DFT results

Crystal & Symmetry & Case & Theory & Remark & Result & observed \\
\hline
SrMgTe$_2$ & #62 & - & r2SCAN+rVV10 & - & phonon contribution to the entropy (T = 50 K) 32.4 J/(mol K); phonon contribution to the entropy (T = 100 K) 76.0 J/(mol K); phonon contribution to the entropy (T = 200 K) 134.8 J/(mol K); phonon contribution to the entropy (T = 298 K) 172.8 J/(mol K); phonon contribution to the entropy (T = 600 K) 241.2 J/(mol K); phonon contribution to the entropy (T = 1000 K) 291.6 J/(mol K) & - \\
Ti$_6$Ga$_2$As & #189 & - & PBEsol+DMFT & - & Sommerfeld coefficient 22.914 mJ/(mol K²) & - \\
Sr$_5$Sn$_2$Ge & #46 & - & PET-MAD, harmonic, on a structure that the potential relaxed and DFT didn't & - & upper edge divided by lower edge of the lowest-frequency gap in the phonon spectrum computed with a machine-learning force field (1 without a gap) 1.2; MLIP zero-point energy E$_{ZPE}$ 18.0 meV per atom; S$_{vib}$ (298 K, MLIP) 367.2 J/(mol K) & - \\
Sc$_6$CP$_2$Se$_3$ & #12 & - & DFT-r2SCAN & - & E$_{hull}$ 19 meV per atom; cohesive energy E$_c$ 5.53 eV atom⁻¹; density of states at the Fermi energy 0.36 per eV per atom; bare Sommerfeld coefficient 10.2 mJ/(mol K²); ρ 4.33 g cm⁻³ & - \\
CrFeCoGa & #216 & (110) slab, slab thickness = 4.0 Å & PBEsol+DMFT & - & Sommerfeld coefficient 21.692 mJ/(mol K²) & - \\
Pt3Ni5 & P4/mmm & - & PBEsol+DMFT & - & Sommerfeld coefficient 71.408 mJ/(mol K²) & - \\
Sc$_6$AuC$_4$ & #63 & - & DFT-r2SCAN & - & E$_{hull}$ 64 meV per atom; cohesive energy E$_c$ 5.89 eV atom⁻¹; density of states at the Fermi energy 0.29 per eV per atom; bare Sommerfeld coefficient 7.5 mJ/(mol K²); ρ 5.06 g cm⁻³; ΔH$_f$ (incl. SOC) -0.617 eV atom⁻¹ & - \\
KMoSbO$_5$ & #14 & - & DFT-r2SCAN & - & heat capacity at 50 K and constant volume 45.6 J/(mol K); heat capacity at 100 K and constant volume 89.6 J/(mol K); heat capacity at 200 K and constant volume 133.6 J/(mol K); heat capacity at 298 K and constant volume 156.0 J/(mol K); heat capacity at 600 K and constant volume 184.0 J/(mol K); heat capacity at 1000 K and constant volume 193.6 J/(mol K) & - \\
TaNbAsP & #44 & - & PBEsol+DMFT & - & Sommerfeld coefficient 0.940 mJ/(mol K²) & - \\
Hf$_6$ZrTiN$_2$ & #225 & - & PBEsol+DMFT & - & Sommerfeld coefficient 24.40 mJ/(mol K²) & - \\
Ti$_2$N$_2$F & #139 & - & DFT-r2SCAN & - & E$_{hull}$ 0.0 meV per atom; cohesive energy E$_c$ 6.29 eV atom⁻¹; density of states at the Fermi energy 0.39 per eV per atom; bare Sommerfeld coefficient 4.55 mJ/(mol K²); ρ 4.51 g cm⁻³ & - \\
Nb3Ir & Pm-3n & - & PBEsol+DMFT & - & Sommerfeld coefficient 7.968 mJ/(mol K²) & - \\
ZrTaSi$_2$As$_2$ & #99 & - & DFT-r2SCAN & - & E$_{hull}$ 31 meV per atom; cohesive energy E$_c$ 5.47 eV atom⁻¹; density of states at the Fermi energy 0.25 per eV per atom; bare Sommerfeld coefficient 3.48 mJ/(mol K²); ρ 7.76 g cm⁻³; ΔH$_f$ (incl. SOC) -0.685 eV atom⁻¹ & - \\
TaV2S5Se & P3m1 & - & PBEsol+DMFT & - & Sommerfeld coefficient 35.829 mJ/(mol K²) & - \\
Cu$_3$MoAsSe$_3$ & #160 & - & r2SCAN, harmonic & - & r2SCAN ratio of the top to the bottom of the first phonon gap (1 if gapless) 1.21; zero-point energy (ZPE) calculated with r2SCAN 31.4 meV per atom; r2SCAN phonon entropy S$_{ph}$(298 K) 273.6 J/(mol K) & - \\
BaVSe$_3$ & #36 & - & r2SCAN+rVV10 & - & E$_{hull}$ 0.0 meV per atom; cohesive energy E$_c$ 4.54 eV atom⁻¹; density of states at the Fermi energy 0.04 per eV per atom; bare Sommerfeld coefficient 0.50 mJ/(mol K²); ρ 5.64 g cm⁻³ & - \\
PuCuPF & P4/nmm & - & DFT-r2SCAN & - & E$_{hull}$ 0.0 meV per atom; cohesive energy E$_c$ 4.83 eV atom⁻¹; density of states at the Fermi energy 0.19 per eV per atom; bare Sommerfeld coefficient 1.76 mJ/(mol K²); ρ 9.56 g cm⁻³; ΔH$_f$ (incl. SOC) -1.954 eV atom⁻¹ & - \\
Hf$_3$ZrZn$_4$ & #123 & - & DFT-r2SCAN & - & E$_{hull}$ 20 meV per atom; cohesive energy E$_c$ 4.09 eV atom⁻¹; density of states at the Fermi energy 0.20 per eV per atom; bare Sommerfeld coefficient 3.68 mJ/(mol K²); ρ 10.36 g cm⁻³; ΔH$_f$ (incl. SOC) -0.260 eV atom⁻¹ & - \\
YTa4C4 & I4/m & - & DFT-r2SCAN & - & E$_{hull}$ 0.0 meV per atom; cohesive energy E$_c$ 8.06 eV atom⁻¹; density of states at the Fermi energy 0.21 per eV per atom; bare Sommerfeld coefficient 4.50 mJ/(mol K²); ρ 12.07 g cm⁻³; ΔH$_f$ (incl. SOC) -0.679 eV atom⁻¹ & - \\
AgGa$_5$ & #65 & - & DFT-r2SCAN & - & E$_{hull}$ 137 meV per atom; cohesive energy E$_c$ 2.71 eV atom⁻¹; density of states at the Fermi energy 0.35 per eV per atom; bare Sommerfeld coefficient 4.92 mJ/(mol K²); ρ 7.18 g cm⁻³ & - \\
Cu$_3$Sn in which Au and In respectively replace 15 of 30 Cu and 2 of 10 Sn atoms & - & - & DFT-r2SCAN & it fails the test of stability & relative volume change upon formation from the pure elements -5.29 %; formation enthalpy ΔH$_f$ -0.0436 eV/atom; energy relative to the lowest-energy decomposition products 0.080 eV/atom & - \\
Ni2PdTiO6 & R3 & - & r2SCAN+U & - & heat capacity at 50 K and constant volume 15 J/(mol K); heat capacity at 100 K and constant volume 63 J/(mol K); heat capacity at 200 K and constant volume 146 J/(mol K); heat capacity at 298 K and constant volume 189 J/(mol K); heat capacity at 600 K and constant volume 231 J/(mol K); heat capacity at 1000 K and constant volume 243 J/(mol K) & - \\
Ca$_2$LaAu$_2$ & #127 & - & DFT-r2SCAN & - & E$_{hull}$ 50 meV per atom; cohesive energy E$_c$ 3.69 eV atom⁻¹; density of states at the Fermi energy 0.71 per eV per atom; bare Sommerfeld coefficient 8.35 mJ/(mol K²); ρ 7.28 g cm⁻³; ΔH$_f$ (incl. SOC) -0.712 eV atom⁻¹ & - \\
Y$_2$NbRuSi$_2$ & #115 & - & DFT-r2SCAN & - & E$_{hull}$ 84 meV per atom; cohesive energy E$_c$ 5.77 eV atom⁻¹; density of states at the Fermi energy 0.57 per eV per atom; bare Sommerfeld coefficient 8.04 mJ/(mol K²); ρ 6.01 g cm⁻³ & - \\
Fe$_7$Cr$_6$ & #166 & (0001) biaxial strain, ε = -1% & PBEsol+DMFT & - & Sommerfeld coefficient 76.86 mJ/(mol K²) & - \\
Zr$_6$CoNi & #139 & - & DFT-r2SCAN & - & E$_{hull}$ 51 meV per atom; cohesive energy E$_c$ 5.58 eV atom⁻¹; density of states at the Fermi energy 0.67 per eV per atom; bare Sommerfeld coefficient 12.72 mJ/(mol K²); ρ 7.00 g cm⁻³ & - \\
marcasite iron ditelluride (FeTe2) & #58 & under 1.5 GPa pressure & PET-OMAD-S (machine-learned potential) & - & minimum optical phonon frequency ω$_{min}$ at the Γ point (imaginary modes negative) 103.7 cm^-1; linear CTE α$_{avg}$ (300 K) 9.186 10⁻⁶/K; Grüneisen γ(300 K) 1.576; C$_P$(T = 300 K) 70.98 J/(mol K); S_298.15 95.85 J/(mol K) & FeTe2 (Pnnm) at ambient pressure: heat capacity = 73.65 J/(mol K) (298.15 K, calorimetry), standard entropy = 100.3 J/(mol K) (298 K) \\
Ti$_2$CrNiRh$_2$Al$_2$ & #115 & - & DFT-r2SCAN & - & E$_{hull}$ 26 meV per atom; cohesive energy E$_c$ 5.19 eV atom⁻¹; density of states at the Fermi energy 0.50 per eV per atom; bare Sommerfeld coefficient 9.52 mJ/(mol K²); ρ 7.09 g cm⁻³ & - \\
Zr8C5 & R-3m & - & DFT-r2SCAN & - & E$_{hull}$ 26 meV per atom; cohesive energy E$_c$ 7.26 eV atom⁻¹; density of states at the Fermi energy 0.30 per eV per atom; bare Sommerfeld coefficient 9.2 mJ/(mol K²); ρ 6.27 g cm⁻³ & - \\
TaVMoRu & #99 & - & PBEsol+DMFT & - & Sommerfeld coefficient 4.512 mJ/(mol K²) & - \\
Ti$_6$AuSb & #200 & - & DFT-r2SCAN & - & E$_{hull}$ 1 meV per atom; cohesive energy E$_c$ 4.67 eV atom⁻¹; density of states at the Fermi energy 0.71 per eV per atom; bare Sommerfeld coefficient 13.28 mJ/(mol K²); ρ 7.40 g cm⁻³; ΔH$_f$ (incl. SOC) -0.431 eV atom⁻¹ & - \\
V$_6$MnGe & #200 & - & DFT-r2SCAN & - & E$_{hull}$ 28 meV per atom; cohesive energy E$_c$ 4.62 eV atom⁻¹; density of states at the Fermi energy 0.76 per eV per atom; bare Sommerfeld coefficient 14.40 mJ/(mol K²); ρ 6.87 g cm⁻³ & - \\